Calculated properties

At the r2SCAN meta-GGA level, ScAgAu2Ga2 [P-3m1] shows a shear modulus of 31.7 GPa, an E-modulus of 86.4 GPa, a Poisson coefficient of 0.36, a volumetric mass density of 10.7 g/cm3, a bulk modulus B of 98.2 GPa and a Ranganathan–Ostoja-Starzewski anisotropy index of 0.80.
At the r2SCAN meta-GGA level, the neptunium rhodium iridium boride NpRhIr₂B₂ [Cmmm] shows a magnetization M of 0.64 μB per atom.
According to PBEsol+DMFT at 600 K with a fixed double counting, paramagnetic, the molybdenum nickel carbide Mo₃Ni₃C [Fd3̄m] has a paramagnetic DMFT band gap of 0.0 eV, a DMFT mass enhancement of 1.28, a Sommerfeld constant per formula unit calculated within DMFT of 24.1 mJ/(mol K²), a DMFT instantaneous local magnetic moment of 1.763 μB and a long-time μ_loc (DMFT) of 0.13 μB.
At the r²SCAN+rVV10 with HSE06 band edges level, I-42d CdSnAs2(100) on F-43m AlSb(100), fit 2 (remark: not checked against measurements) shows a valence-band edge of CdSnAs₂ above that of AlSb of 0.01 eV and a conduction-band edge of CdSnAs₂ above that of AlSb of -1.35 eV.
According to r²SCAN+rVV10, Pnnm NiSb2(110) on I41/a BaWO4(001) has a shortest interatomic distance across the interface of 2.10 Å and an interface dipole (ID) of 0.724 eV.
In the lab, unstrained CaMoO4 (I41/a) shows a band gap of 3.87 eV (powder, optical band gap). At the r2SCAN meta-GGA level, powellite (CaMoO₄) (+1% biaxial strain in the (110) plane, other dimensions held) shows a computed direct gap Eg,dir of 3.807 eV.
At the r2SCAN meta-GGA level, the W-Fe compound WFe₃ [P4/mmm] shows an Im ε_inter at ħω = 0.5 eV of 58, an Im ε_inter at ħω = 0.75 eV of 61, an Im ε_inter at ħω = 1 eV of 40, an Im ε_inter at ħω = 1.25 eV of 35, an Im ε_inter at ħω = 1.5 eV of 31 and an Im ε_inter at ħω = 2 eV of 25.
At the HSE06 hybrid DFT level, Re7Fe [Fm-3m] shows a computed E_gap of 0.00 eV.
According to HSE06 hybrid DFT, the copper platinum germanide CuPt₇Ge₂ [Cm] has a formation energy from the elements of -0.34 eV/atom.
According to r2SCAN meta-GGA, LaMgAgZn [F-43m] (remark: metallic, and in good metals electrons carry most of the heat) has a bulk-to-shear modulus ratio of 2.87, a longitudinal speed of sound of 3.75 km s⁻¹, a transverse acoustic velocity of 1.83 km s⁻¹, an average speed of sound of 2.05 km s⁻¹, a Debye temperature of 216 K and a theoretical minimum κL of 0.51 W/(m K).
According to r2SCAN meta-GGA, the terbium iridium germanide TbIr₂Ge₂ [P4/nmm] has a plasma frequency ωp of 4.02 eV, a Fermi-surface rms average of vF of 5.00 ×10⁵ m/s, a ρ0λ product of 16.3 ×10⁻¹⁶ Ω m², a ħω_p,min of 2.17 eV, a ħω_p (max) of 4.67 eV and a ρλ product along the best axis of 12.3 ×10⁻¹⁶ Ω m².
At the r²SCAN+rVV10 level, CoRhSe4 [P2/m] shows a real part ε1 of the complex permittivity for 633 nm light of 3.7 and an ε″(633 nm) of 16.